Computed values

## Ag1 Se2 Tm1 [No. 19], V_{Se}, 4a site at (0.23, 0.58, 0.73)
r²SCAN with HSE06 band edges results
remark: further charges may be stable; 4f levels left out
E(2+/0) - E_VBM: 0.58 eV
E_CBM - E(2+/0): 1.47 eV

## Al1 B4 Mn3 [No. 47], V_{Al}⁰, 32 atoms per supercell, pure elements as reference
HSE results
remark: doubtful: it includes the strain energy of another functional's geometry
formation enthalpy: 1.6 eV

## Mg5SeS4 [I4/mmm], at 300 K
r²SCAN results
a-axis κph within one 100 nm crystallite: 5.6 W/m·K
grain-interior phonon thermal conductivity parallel to b at 100 nm grain size: 5.6 W/m·K
grain-interior phonon thermal conductivity parallel to c at 100 nm grain size: 2.4 W/m·K

## rutile tin(IV) oxide [No. 136]
optB86b-vdW results
calculated energy gap: 0.9 eV
lab value: band gap 3.59 eV

## Ba1 F5 V1 [No. 15]
r²SCAN+U results
atomic volume: 18 A^3/atom

## Ag1 Au2 Cu1 [No. 123]
r²SCAN results
K0: 140 GPa

## Ca4Pd3Bi8 [P-4m2]
r²SCAN+rVV10 results
imaginary part of the dielectric constant due to interband transitions at 0.5 eV: 126
imaginary part of the dielectric constant due to interband transitions at 0.75 eV: 70
imaginary part of the dielectric constant due to interband transitions at 1 eV: 38
imaginary part of the dielectric constant due to interband transitions at 1.25 eV: 25
imaginary part of the dielectric constant due to interband transitions at 1.5 eV: 16
imaginary part of the dielectric constant due to interband transitions at 2 eV: 7.7

## BaSc2Se4 [Cmcm]
r²SCAN results
calculated minimum direct band gap: 1.28 eV

## Al1 Ga1 Se6 Zn3 [No. 146], Al_{Ga}, in the growth regime where the defect forms most readily
r²SCAN with HSE06 band edges results
E_form (EF at midgap): -0.02 eV

## Bi3 P1 Y4 [No. 65]
r²SCAN+rVV10 results
K0: 67 GPa

## C1 N7 V2 W6 [No. 156], P_{N} (site 7 of 7), P doping level: 14.3%
r²SCAN results
unit-cell edge length a: 2.876 angstrom
c lattice constant: 23.03 angstrom
average distance from the dopant site to its 6 nearest neighbors: 2.376 angstrom
relative change in mean atomic volume: 4.933 %

## Ir2 Rh1 [No. 123]
r²SCAN results
imaginary part of the dielectric constant due to interband transitions at 0.5 eV: 109
imaginary part of the dielectric constant due to interband transitions at 0.75 eV: 70
imaginary part of the dielectric constant due to interband transitions at 1 eV: 50
imaginary part of the dielectric constant due to interband transitions at 1.25 eV: 42
imaginary part of the dielectric constant due to interband transitions at 1.5 eV: 41
imaginary part of the dielectric constant due to interband transitions at 2 eV: 38

## P42/mnm RuO2(110) on P42/mnm SnO2(100)
r²SCAN+rVV10 results
shortest interfacial contact distance: 2.11 angstrom
dipole-induced potential shift at the interface: -1.47 eV

## Pb2SnTi3O9 [P4/mmm]
r²SCAN+rVV10 results
mh* (harmonic average over directions): 0.468 mₑ

## B20 RuGe, +1.5% strain along [001], no Poisson relaxation
TASK results
energy at which optical absorption first reaches 10 per micrometre: 0.432 eV
optical reflectance for 589 nm light: 50.82 %
refractive index at 589 nm: 4.946
imaginary part of the refractive index at 589 nm: 2.207
refractive index at 193 nm: 2.614
imaginary part of the refractive index at 193 nm: 2.564

## Al3 Cl1 Ge3 Li4 O12 [No. 218]
r²SCAN results
electric field gradient Vzz at Li: 0.025 ×10²¹ V/m²
ηQ(Li): 0.00
absolute value of the nuclear quadrupole coupling constant of lithium: 0.024 MHz
highest pure quadrupole resonance frequency of lithium: 0.012 MHz
electric field gradient Vzz at Al: 0.00 ×10²¹ V/m²
electric field gradient Vzz at Ge: 0.41 ×10²¹ V/m²